{"compound": "tetragonal La-Sc-Rh compound LaScRh", "space_group": "P4/nmm, tetragonal", "method": "r2SCAN", "volume [Å³ per atom]": 24}
{"compound": "tetragonal LaRhAs (lanthanum rhodium arsenide)", "space_group": "I41md, tetragonal", "method": "HSE06", "volume [Å³ per atom]": 22, "lab value": "volume = 21.84 Å³/atom (diffraction)"}
{"compound": "TaV2C2", "space_group": "R-3m", "system": "+0.8% biaxial strain in the (11-20) plane", "method": "r2SCAN", "volume [Å³ per atom]": 11}
{"compound": "MgVCrCuZnSn", "space_group": "P1", "method": "r2SCAN", "volume [Å³ per atom]": 16}
{"compound": "monoclinic Zn17Zr17TaN36 (zinc zirconium tantalum nitride)", "space_group": "Cm, monoclinic", "method": "r2SCAN", "volume [Å³ per atom]": 12}
{"compound": "bcc Cr", "method": "r2SCAN", "volume [Å³ per atom]": 13, "lab value": "volume = 11.99 Å³/atom (diffraction)"}
{"compound": "triclinic V-W-Al compound V4W2Al3", "space_group": "P-1, triclinic", "method": "r2SCAN", "volume [Å³ per atom]": 14}
{"compound": "monoclinic Pb3Sb2O8", "space_group": "C2/m, monoclinic", "system": "biaxially strained by +3% in the (001) plane", "method": "rev-vdW-DF2", "volume [Å³ per atom]": 17}
{"compound": "NiFeAl2S5", "space_group": "Cm", "method": "r2SCAN+rVV10", "volume [Å³ per atom]": 17}
{"compound": "monoclinic Tl2MnBr5 (thallium manganese bromide)", "space_group": "Cm, monoclinic", "method": "r2SCAN+U+rVV10", "volume [Å³ per atom]": 33}
{"compound": "Mo8Ir", "space_group": "I4/mmm", "method": "r2SCAN", "volume [Å³ per atom]": 16}
{"compound": "monoclinic La3Sc2Se7 (lanthanum scandium selenide)", "space_group": "C2/m, monoclinic", "method": "r2SCAN+rVV10", "volume [Å³ per atom]": 26}